crystal & symmetry & system & functional & remark & result & expt. \\
\hline
La$_{6}$Bi$_{3}$SbTe$_{2}$ & C2/m, no. 12 & - & r2SCAN+rVV10 & - & occupied Te 5s band centre relative to E$_{F}$ -12.08 eV; electron occupation of the 5p subshell per tellurium atom 4.4; occupied Te 5p band centre relative to E$_{F}$ -3.86 eV & - \\
CaMgGe & Pnma, no. 62 & missing Ge atom, under the most favorable growth conditions for the defect & r2SCAN with HSE06 band edges & further charges may be stable & formation energy for E$_{F}$ in the middle of the band gap 1.42 eV & - \\
Tm$_{2}$Mn$_{3}$Si$_{5}$ & P4/mnc, no. 128 & - & r²SCAN & - & ΔH$_{f}$ -0.6 eV atom⁻¹ & - \\
Y3Cu4Ge4 & Immm & - & r²SCAN & - & stiffness matrix element C$_{44}$ 66.8 GPa; stiffness matrix element C$_{55}$ 71.1 GPa; stiffness matrix element C$_{66}$ 89.9 GPa & - \\
Tl3CdPu2S6 & C2/m & - & r2SCAN+rVV10 & - & energy above the hull (EAH) 22 meV per atom; cohesive energy of the solid 4.06 eV atom⁻¹; density 7.57 g/cm^3; formation energy with SOC -1.166 eV atom⁻¹ & - \\
CaY4PtAu9 & I4mm & - & r²SCAN & - & bulk resistivity at room temperature 15 uOhm cm & - \\
m-zirconium dioxide & - & defect pair of Ca substituting for Zr and Ge substituting for Zr & PBE0 & - & pair binding energy for Ca$_\text{Zr}^{-2}$ + Ge$_\text{Zr}^{0}$ → (Ca$_\text{Zr}$–Ge$_\text{Zr}$)$^{-2}$ (positive = bound) 0.42 eV; pair binding energy for Ca$_\text{Zr}^{-2}$ + Ge$_\text{Zr}^{-2}$ → (Ca$_\text{Zr}$–Ge$_\text{Zr}$)$^{-4}$ (positive = bound) -0.45 eV & - \\
CoSn$_{4}$ & I4$_{1}$/acd, no. 142 & - & HSE & - & calculated E$_{gap}$ 0.0 eV & - \\
Ta$_{4}$GaC$_{2}$S & P$\bar{6}$m2, no. 187 & - & r²SCAN & - & electron occupation of the 5d subshell per tantalum atom 3.9; occupied Ta 5d band centre relative to E$_{F}$ -4.14 eV; electron occupation of the 4s subshell per gallium atom 1.2; occupied Ga 4s band centre relative to E$_{F}$ -6.86 eV; electron occupation of the 4p subshell per gallium atom 2.2; occupied Ga 4p band centre relative to E$_{F}$ -3.34 eV & - \\
Ca$_{3}$Pt$_{2}$In$_{3}$ & P$\bar{6}$2m, no. 189 & - & r²SCAN & - & calculated E$_{gap}$ 0.0 eV & - \\
ordered MgSnAs$_{1.5}$P$_{0.5}$ & C2, no. 5 & n-type carriers & r2SCAN with spin–orbit coupling & - & largest ratio of power factor to scattering time at room temperature 9.7 ×10¹⁰ W/(m K² s); largest ratio of power factor to scattering time at 600 K 37 ×10¹⁰ W/(m K² s); largest ratio of power factor to scattering time at 900 K 67 ×10¹⁰ W/(m K² s) & - \\
Mg$_{3}$Ta$_{2}$O$_{8}$ & Cmce, no. 64 & - & r²SCAN & - & cell volume per atom 12 A^3/atom & - \\
CoNiO$_{3}$ & R$\bar{3}$, no. 148 & - & r²SCAN & - & cell volume per atom 9 A^3/atom & - \\
amorphous Te$_{62}$Ge$_{23}$In$_{15}$ & - & - & r2SCAN+rVV10 & a learned potential made the glass; its conductivities tend to be high & Cahill–Pohl κ$_{min}$ at room temperature 0.27 W/m-K; high-temperature amorphous limit of thermal conductivity (Cahill–Pohl) 0.27 W/m-K; longitudinal sound velocity 2.41 km/s; shear-wave velocity V$_{S}$ 1.32 km/s & - \\
kagome Fe3Sn2 & R-3m & - & r2SCAN0 & - & net spin moment 1.7 Bohr magnetons per atom & net moment = 1.18 μB/atom (roughly, at 5 K) \\
BeCN$_{2}$ & I$\bar{4}$m2, no. 119 & n-type carriers & HSE06 with spin–orbit coupling & - & largest ratio of power factor to scattering time at room temperature 12 ×10¹⁰ W/(m K² s); largest ratio of power factor to scattering time at 600 K 41 ×10¹⁰ W/(m K² s); largest ratio of power factor to scattering time at 900 K 86 ×10¹⁰ W/(m K² s) & - \\
Mg$_{5}$Sn$_{4}$Bi & P4/mmm, no. 123 & - & r²SCAN & - & ΔH$_{f}$ -0.1 eV atom⁻¹ & - \\
Fe$_{2}$V$_{3}$O$_{8}$ & Cmc2$_{1}$, no. 36 & - & r²SCAN & - & asymptotic Curie temperature -554 K & - \\
MoSi2-type Cr$_{2}$Al & - & - & PBEsol+DMFT & - & maximum dynamically screened moment of a d shell in the paramagnetic state 0.275 μ_B; max. d-shell μ$_{inst}$ 1.950 μ_B; quasiparticle mass renormalisation 1.330 & - \\
(NH$_{4}$)$_{2}$C$_{6}$O$_{8}$N$_{6}$ & C2/m, no. 12 & - & r2SCAN+rVV10 & - & nearest-neighbour bond length d(H–N) 1.02 angstrom; nearest-neighbour bond length d(O–N) 1.23 angstrom; nearest-neighbour bond length d(C–N) 1.34 angstrom; closest C–C contact distance 1.43 angstrom & - \\
Ru2SnP & Pmmn & 99Ru Mössbauer spectrum & r²SCAN & - & Ru Mössbauer isomer shift with respect to ruthenium metal -0.53 mm/s; Mössbauer quadrupole coupling of ruthenium 0.44 mm/s; main component V$_{zz}$ of the EFG tensor at Ru 5.66 ×10²¹ V/m²; asymmetry parameter η of the Ru EFG tensor 0.54 & - \\
Sc2FeCo3 & R-3m & +1.6% biaxial strain in the (0001) plane, other dimensions held & PBEsol+DMFT & - & maximum dynamically screened moment of a d shell in the paramagnetic state 1.365 μ_B; max. d-shell μ$_{inst}$ 2.135 μ_B; quasiparticle mass renormalisation 2.325 & - \\
P2/c ScTaO4(110) on F-43m ScNiSb(110) & - & - & r2SCAN+rVV10 with HSE06 band edges & - & valence band step from ScNiSb to ScTaO$_{4}$ -5.07 eV; conduction band step from ScNiSb to ScTaO$_{4}$ 0.36 eV & - \\
Cu$_{6}$GaO$_{8}$ & Fm$\bar{3}$m, no. 225 & neutral missing O atom & r²SCAN & - & net moment change per monovacancy (ΔM$_{vac}$) -0.07 μ_B & - \\
Cs$_{3}$K$_{2}$HgF$_{9}$ & P$\bar{3}$m1, no. 164 & - & r²SCAN & - & nearest-neighbour bond length d(Hg–F) 2.09 angstrom; nearest-neighbour bond length d(K–F) 2.48 angstrom; nearest-neighbour bond length d(Cs–F) 2.95 angstrom & - \\
Ir2CuAl4 & R-3m & neutral Al vacancy, site 6c at 0 0 0.39, Al-rich & r²SCAN & - & formation energy 2.0 eV & - \\
Ba$_{2}$IrAgZn$_{6}$ & Fm$\bar{3}$m, no. 225 & - & r²SCAN & - & intensity reflection coefficient at 450 nm 54 %; intensity reflection coefficient at 550 nm 42 %; intensity reflection coefficient at 633 nm 44 %; intensity reflection coefficient at 650 nm 45 % & - \\
Hf$_{4}$AlGe & P4/mcc, no. 124 & - & r²SCAN & - & Fermi-level density of states g(E$_{F}$) in the presence of SOC 0.62 per eV per atom & - \\
Ir2SnGe & P21/c & - & r²SCAN & - & main component V$_{zz}$ of the EFG tensor at Sn 10.3 ×10²¹ V/m²; asymmetry parameter η of the Sn EFG tensor 0.95; main component V$_{zz}$ of the EFG tensor at Ge -6.18 ×10²¹ V/m²; asymmetry parameter η of the Ge EFG tensor 0.78; magnitude of the Ge quadrupole coupling constant 29.3 MHz; Ge NQR frequency ν$_{NQR}$ (highest line) 4.63 MHz & - \\
C7H6BrNO & P212121 & - & HSE & - & calculated minimum vertical gap between the valence and conduction bands 4.01 eV; calculated E$_{g}$^SOC 3.84 eV & - \\
PtMn3B2 & Fmm2 & - & MACE-MPA-0 (machine-learned potential) & - & ΔH$_{f}$ -0.3 eV atom⁻¹ & - \\
Rb$_{2}$AgF$_{3}$ & C2/c, no. 15 & - & r²SCAN & - & mean Bader atomic volume of rubidium 26.0 Å³; mean Bader atomic volume of silver 23.3 Å³; mean Bader atomic volume of fluorine 17.3 Å³ & - \\